Simulation summary

Within DFT-r2SCAN, Rh4Cu [R-3m] is found to have a density ρ of 11.80 g cm⁻³, an energy relative to competing phases of 26 meV atom⁻¹, an E_coh per atom of 5.11 eV per atom and a DOS at EF of 1.04 per eV per atom.
Within SCAN+rVV10, Zr3TiO [Pm-3m] is found to have a density of electronic states g(E) within roughly 0.2 eV on either side of the Fermi level of 0.796 states/eV per atom.
bixbyite In2O3 [Ia-3] was studied in RPBE, where its static dielectric constant equals 13.
Within MN15-L, Sc2AuGa3 [P3m1] is found to have a density of electronic states g(E) within roughly 0.2 eV on either side of the Fermi level of 0.261 states/eV per atom.
I41/amd Sn(110) on Pnma SrCaGe(001) was studied in r²SCAN+rVV10 (remark: this method failed a lab check: work of separation), where its work of separation equals 1.51 J/m2.
Within r²SCAN+rVV10, P6_3/mmc BN (0001) deposited on P3_121 BaZnO2 (10-10) is found to have a work of separation of 0.59 J/m2, a shortest nearest-neighbour distance across the interface of 1.52 Å and an interfacial dipole of 1.87 eV.
Within r²SCAN+U, Ca2FeWO6 [P1] is found to have an E_hull of 26 meV atom⁻¹ and a density ρ of 5.75 g cm⁻³.
FePSe [P21/c] (+0.75% uniaxial strain along [001]) was studied in DFT-r2SCAN, where its calculated bandgap energy equals 0.3 eV.
Within r²SCAN+rVV10 with HSE06 band edges, Ga vacancy in Mg2Ga2SeS4 [P-3m1] (in the growth that favours it most) (remark: further charges may be stable) is found to have a defect formation energy at the valence band maximum (q = +1) of 2.30 eV, a defect formation energy at the valence band maximum (q = -1) of 2.29 eV, a defect formation energy at the valence band maximum (q = -2) of 2.69 eV and a defect formation energy at the valence band maximum (q = -3) of 3.61 eV.
Within DFT-r2SCAN, Rb2LaF6 [P-62m] is found to have a F 2p electron count per atom (filled states) of 5.6 and a mean energy of the filled fluorine 2p states measured from the Fermi level of -1.04 eV.
Li on Mg's site in Mg2NF [I41/amd] (in the growth that favours it most) was studied in r²SCAN with HSE06 band edges (remark: further charges may be stable), where its defect formation energy at the valence band maximum (q = 0) equals 2.05 eV and its defect formation energy at the valence band maximum (q = -1) equals 3.21 eV.
Within r²SCAN with spin–orbit coupling, CB electrons in K2Cu2GeS4 [P2/c] is found to have an absolute Seebeck coefficient S(T = 600 K) at doping level N = 1e+18 cm⁻³ of -523 uV/K, an absolute Seebeck coefficient S(T = 600 K) at doping level N = 1e+19 cm⁻³ of -329 uV/K, an absolute Seebeck coefficient S(T = 600 K) at doping level N = 1e+20 cm⁻³ of -169 uV/K and an absolute Seebeck coefficient S(T = 600 K) at doping level N = 1e+21 cm⁻³ of -87 uV/K.
Within r²SCAN+rVV10, C12H22N4 [P-1] is found to have an average volume per atom of 8 Å³/atom. As measured, it has a volume of 8.26 Å³/atom (diffraction).
rock-salt lead(II) selenide (sheared by +2.25% between the [110] and [001] axes) was studied in GAM, where its calculated direct band gap equals 0.472 eV. Experimentally, unstrained PbSe (rocksalt, Fm-3m) has a smallest direct gap of 0.29 eV (300 K).
Within r²SCAN+rVV10, non-crystalline In0.88Si0.12O1.56 (remark: a learned potential made the glass; this method failed its lab check; its conductivities tend to be low) is found to have a harmonic Allen-Feldman heat conductivity at room temperature of 0.708 W/mK and a coefficient of thermal diffusivity at room temperature of 0.294 mm²/s.
Within HSE06 with spin–orbit coupling, the Al0.75In0.25As/Al0.875In0.125As heterojunction, strained to GaAs (001) is found to have a conduction band step from the first layer to the second layer of -0.031 eV, a valence band step from the second layer to the first layer of 0.109 eV, a calculated energy gap of the first layer of 1.791 eV and a calculated energy gap of the second layer of 1.869 eV.
bilayer Ta2NiSe6 was studied in r²SCAN+rVV10 (remark: this method failed a lab check: work of separation), where its work of separation equals 0.325 J/m2.
Within DFT-r2SCAN, CaIn6 [P4/nbm] is found to have a mean Bader atomic volume of calcium of 17.0 Å³ and a mean Bader atomic volume of indium of 29.1 Å³.
SrCoN [P42/mmc] was studied in DFT-r2SCAN, where its magnetic moment per atom equals 0.0 Bohr magnetons per atom.
non-crystalline Hf0.54Si0.27Zr0.19O2 was studied in r²SCAN+rVV10 (remark: a learned potential made the glass), where its constant-volume specific heat (harmonic approximation, 500 K) equals 0.421 kJ/(kg K) and its constant-volume specific heat (harmonic approximation, 600 K) equals 0.439 kJ/(kg K).
LiPd [P-6m2] was studied in DFT-r2SCAN, where its electric field gradient Vzz at Li equals -0.21 ×10²¹ V/m², its EFG asymmetry parameter η at the Li site equals 0.00, its size of the Li NMR quadrupolar coupling CQ equals 0.207 MHz, its highest ν_NQR(Li) equals 0.104 MHz, its electric field gradient Vzz at Pd equals 11.8 ×10²¹ V/m² and its EFG asymmetry parameter η at the Pd site equals 0.00.
Within r²SCAN shifted to the HSE06 gap, SnTcF6 [R-3] is found to have a n(E ⊥ c) at 589 nm of 1.77 and an index of refraction for c-polarized light (589 nm) of 1.81.
The B_N defect (5-fold site) in Ta4N5 [I4/m] (1/20 substitution) was studied in DFT-r2SCAN, where its substitutional energy equals 2.1 eV.
amorphous La0.8Mg0.2O1.4 on Ga2AsSb was studied in r²SCAN with hybrid band edges (remark: a learned potential made the glass; this method failed its lab check), where its conduction band offset (CBO, the insulator relative to the semiconductor) equals 2.457 eV and its valence band offset (VBO, barrier for holes) equals 2.331 eV.
Within DFT-HSE06, Pb7Ni8GaI8O48 [P1] (remark: the magnetic order is undecided) is found to have a largest local moment of 1.71 μB, a spontaneous magnetization of 0.09 T and an energy of the lowest non-ferromagnetic order relative to the ferromagnetic state of 0.0 meV per magnetic atom.
The N_O defect in sinoite (disilicon dinitride oxide) (at the allowed chemical potentials that minimize its formation energy) was studied in r²SCAN with HSE06 band edges, where its defect formation energy at the valence band maximum (q = 0) equals 2.44 eV and its defect formation energy at the valence band maximum (q = -1) equals 4.66 eV.
Within DFT-r2SCAN, platinum silicide [Cmcm] is found to have a mean Bader atomic volume of platinum of 22.4 Å³ and a mean Bader atomic volume of silicon of 9.7 Å³.
Within DFT-HSE06, AsTeSe2 [P1] is found to have a HSE06 Fermi surface complexity factor for electrons of 2.9, a me* (HSE06, lightest direction) of 0.11 mₑ, a largest principal electron effective mass (HSE06) of 1.70 mₑ, a HSE06 minimum direct CB1–CB2 splitting near the CBM of 0.44 eV, an assured electron Fermi-surface complexity factor Nv*K* at the HSE06 level of 2.9 and an assured electron DOS mass mde calculated with the HSE06 hybrid functional of 0.59 mₑ.
MgZr2Pt9 [P4/mmm] (biaxially strained by +1% in the (110) plane) was studied in DFT-PBEsol, where its density of electronic states g(E) within roughly 0.4 eV on either side of the Fermi level equals 0.535 states/eV per atom, its energy difference ΔE with respect to the unstrained lattice equals 4.058 meV atom⁻¹ and its average of the two in-plane principal stresses (tension taken as positive) equals 4.078 GPa.
Within r²SCAN+U, LaCo3Cr4O12 [Im-3] is found to have an ω_max of 676 cm^-1, a highest Γ-point LO phonon wavenumber of 658 cm^-1, an average phonon frequency of 394 cm^-1, a ΘD from the first moment of the phonon DOS of 755 K, a largest phonon band gap of 24 cm^-1 and a zero-point energy correction of 73.2 meV atom⁻¹.
Within DFT-r2SCAN, Pd4Pb [I4/m] is found to have a magnetic moment per atom of 0.0 Bohr magnetons per atom.
Hf4Ru5In [P4/mmm] was studied in DFT-r2SCAN, where its absorptive part ε2 of the interband dielectric function averaged from 800 to 2500 nm equals 16.